First-principles data

DFT-r2SCAN gives B5PAs3Sb (R3m) (+2% biaxial strain in the (10-10) plane) a volume per atom of 14.7 Å^3/atom.
DFT-r2SCAN predicts that Ti2RuPdSb2 (I-42d) has a volume per atom of 19.3 Å^3/atom.
PET-OMAD-S (machine-learned potential) predicts that Zr2TiSi2 (P4/mbm) has a stiffness matrix element C44 of 99.23 GPa, a Poisson's ratio from the Hill-averaged bulk and shear moduli of 0.268, an isotropic aggregate V_P of 6.367 km/s, an aggregate shear-wave velocity V_S of 3.586 km/s and a Θ_D (elastic) of 459.8 K.
DFT-r2SCAN gives VSn (P213) a mass per unit volume of 7.971 g/cm^3, an average distance from each atom to its closest neighbor of 2.649 Å, a cell length a of 5.209 Å and a minimum Sn–neighbor distance d_min of 2.649 Å.
DFT-r2SCAN gives Hf2AlN (R-3m) a weight gain in the first step of magnesium uptake of 45.8 %.
r2SCAN+rVV10 gives Ni2PtBi6 (P-31m) a formation energy of -0.07 eV atom⁻¹.
DFT-r2SCAN predicts that V2MnNi9 (P4/mmm) has a magnetisation μ_0M of 0.46 T and a DOS spin polarization at E_F of 63 %.
DFT-r2SCAN gives Cs3Cu8Se6 (C2/m) a G of 17.6 GPa, a Young's modulus of elasticity of 45.7 GPa, a Poisson coefficient of 0.30, a mass per unit volume of 5.99 g/cm^3, a bulk modulus of elasticity of 38.0 GPa and a universal anisotropy of 0.67.
DFT-r2SCAN gives BaMnIrP2 (I-4m2) a Ba 5p PDOS per atom integrated over occupied states of 6.0, a DOS-weighted average of E − E_F over occupied Ba 5p states of -13.92 eV, a Mn 3d PDOS per atom integrated over occupied states of 5.8, a DOS-weighted average of E − E_F over occupied Mn 3d states of -2.50 eV, an Ir 5d PDOS per atom integrated over occupied states of 8.1 and a DOS-weighted average of E − E_F over occupied Ir 5d states of -3.71 eV.
DFT-r2SCAN predicts that hR3-CaSi2 has a formation energy of -0.43 eV atom⁻¹. In the lab, CaSi2 (6-layer polytype, R-3m) shows a formation enthalpy of -113.4 kJ/mol, or -0.3918 eV/atom (powder, 298 K, Knudsen effusion mass spectrometry and microbalance).
SOGGA gives NbRu7 (Fm-3m) (remark: doubtful) a density of states N(E) averaged over approximately E_F ± 0.2 eV of 0.900 states/eV per atom.
DFT-HSE06 predicts that CoSn (C2/m) has a density of states N(E) averaged over approximately E_F ± 0.2 eV of 0.373 states/eV per atom.
DFT-r2SCAN predicts that YFe10Si2 (Immm) has a minimum Fe–Fe interatomic distance of 2.37 Å, a nearest-neighbour Fe–Si distance of 2.41 Å and a nearest-neighbour Y–Fe distance of 2.98 Å.
MS1 predicts that A15 V3Sn (+1% biaxial strain parallel to (001)) has a density of states N(E) averaged over approximately E_F ± 0.2 eV of 1.371 states/eV per atom, a strain energy per atom of 3.129 meV atom⁻¹ and an average in-plane stress (σ_xx + σ_yy)/2 (tensile > 0) of 3.599 GPa.
DFT-r2SCAN predicts that ordered Mg0.75Hg0.25S (Pmn21) (T = 300 K) has a κ_L of 4.1 W/(m·K), a lattice thermal conductivity κ_pure of isotopically pure material of 4.2 W/(m·K), a lattice contribution to the thermal conductivity with 100 nm grains of 2.4 W/(m·K), a phonon thermal diffusivity of 2.6 mm²/s, a volumetric heat capacity at constant volume of 1.58 MJ/(m³ K) and a heat-capacity-weighted anharmonic linewidth-to-frequency ratio in percent of 1.8.
DFT-PBEsol gives Co2CuSn4 (C2/m) a volume per atom of 19.8 Å^3/atom.